R-manganese dioxide
functional: r2SCAN+U
linear pressure coefficient of Eg: 18.7 meV/GPa
calculated hydrostatic deformation potential of the gap (dE_g/dlnV): -2.37 eV
calculated volume deformation potential of the minimum direct band gap: -2.37 eV
normalized volume derivative of the magnetic moment, (V/M)(dM/dV): 0.38
bulk modulus (K): 127 GPa
experiment: MnO2 (pyrolusite, P42/mnm): bulk modulus = 260 GPa (isothermal)

YAgP2Se6 (space group #163)
functional: r2SCAN+rVV10
linear pressure coefficient of Eg: -65.4 meV/GPa
calculated hydrostatic deformation potential of the gap (dE_g/dlnV): 1.51 eV
calculated volume deformation potential of the minimum direct band gap: 1.42 eV
bulk modulus (K): 23.1 GPa

C5H8N4O4 (space group #9)
functional: r2SCAN+rVV10
linear pressure coefficient of Eg: -112 meV/GPa
calculated hydrostatic deformation potential of the gap (dE_g/dlnV): 2.20 eV
calculated volume deformation potential of the minimum direct band gap: 2.20 eV
bulk modulus (K): 19.6 GPa

BaPt(AsO4)2 (space group #147)
functional: r²SCAN
linear pressure coefficient of Eg: 25.3 meV/GPa
calculated hydrostatic deformation potential of the gap (dE_g/dlnV): -1.42 eV
calculated volume deformation potential of the minimum direct band gap: -1.35 eV
bulk modulus (K): 56.1 GPa

SrFeTi(PO4)3 (space group R3c)
functional: r2SCAN+U
linear pressure coefficient of Eg: 44.1 meV/GPa
calculated hydrostatic deformation potential of the gap (dE_g/dlnV): -5.38 eV
calculated volume deformation potential of the minimum direct band gap: -5.47 eV
normalized volume derivative of the magnetic moment, (V/M)(dM/dV): 0.02
bulk modulus (K): 122 GPa

Mg5Ti13O30 (space group #8)
functional: r2SCAN+U
linear pressure coefficient of Eg: -15.3 meV/GPa
calculated hydrostatic deformation potential of the gap (dE_g/dlnV): 2.67 eV
bulk modulus (K): 174 GPa

C10H6Cl4O2P2 (space group P21)
functional: r2SCAN+rVV10
linear pressure coefficient of Eg: -66.5 meV/GPa
calculated hydrostatic deformation potential of the gap (dE_g/dlnV): 0.75 eV
calculated volume deformation potential of the minimum direct band gap: 0.78 eV
bulk modulus (K): 11.3 GPa

borcarite Ca4Mg[B4O6(OH)6](CO3)2
functional: r2SCAN+rVV10
linear pressure coefficient of Eg: 165 meV/GPa
calculated hydrostatic deformation potential of the gap (dE_g/dlnV): -10.7 eV
calculated volume deformation potential of the minimum direct band gap: -9.77 eV
bulk modulus (K): 65.0 GPa

Sm2Fe2O3Se2 (space group #139)
functional: r²SCAN
remark: 4f levels left out; 4f moments left out
linear pressure coefficient of Eg: -3.6 meV/GPa
calculated hydrostatic deformation potential of the gap (dE_g/dlnV): 0.30 eV
calculated volume deformation potential of the minimum direct band gap: 0.25 eV
normalized volume derivative of the magnetic moment, (V/M)(dM/dV): 0.12
bulk modulus (K): 84.1 GPa

α-lead orthovanadate (space group #5)
functional: r²SCAN
linear pressure coefficient of Eg: -27.5 meV/GPa
calculated hydrostatic deformation potential of the gap (dE_g/dlnV): 1.00 eV
calculated volume deformation potential of the minimum direct band gap: 1.00 eV
bulk modulus (K): 36.5 GPa

MgMn2O4 (magnesium manganite) (space group #8)
functional: r2SCAN+U
linear pressure coefficient of Eg: 2.9 meV/GPa
calculated hydrostatic deformation potential of the gap (dE_g/dlnV): -0.47 eV
calculated volume deformation potential of the minimum direct band gap: 0.04 eV
normalized volume derivative of the magnetic moment, (V/M)(dM/dV): 0.23
bulk modulus (K): 163 GPa
experiment: MgMn2O4 (tetragonal spinel, I41/amd): bulk modulus = 156 GPa (high-pressure synchrotron powder XRD)

AgCuAs2O6 (space group #15)
functional: r²SCAN
linear pressure coefficient of Eg: -47.4 meV/GPa
calculated hydrostatic deformation potential of the gap (dE_g/dlnV): 2.16 eV
bulk modulus (K): 45.5 GPa

YBi(AsO4)2 (space group #119)
functional: r²SCAN
linear pressure coefficient of Eg: -0.4 meV/GPa
calculated hydrostatic deformation potential of the gap (dE_g/dlnV): 0.05 eV
calculated volume deformation potential of the minimum direct band gap: 0.05 eV
bulk modulus (K): 127 GPa

La2Ag2O2TeS (space group #99)
functional: r²SCAN
linear pressure coefficient of Eg: 40.8 meV/GPa
calculated hydrostatic deformation potential of the gap (dE_g/dlnV): -2.91 eV
calculated volume deformation potential of the minimum direct band gap: -2.91 eV
bulk modulus (K): 71.4 GPa

C8H16N2O6Zn (space group #14)
functional: r2SCAN+rVV10
linear pressure coefficient of Eg: -120 meV/GPa
calculated hydrostatic deformation potential of the gap (dE_g/dlnV): 2.27 eV
calculated volume deformation potential of the minimum direct band gap: 1.58 eV
bulk modulus (K): 18.9 GPa

LiH2PO2 (lithium hypophosphite) (space group #12)
functional: r2SCAN+rVV10
linear pressure coefficient of Eg: -57.0 meV/GPa
calculated hydrostatic deformation potential of the gap (dE_g/dlnV): 0.67 eV
bulk modulus (K): 11.8 GPa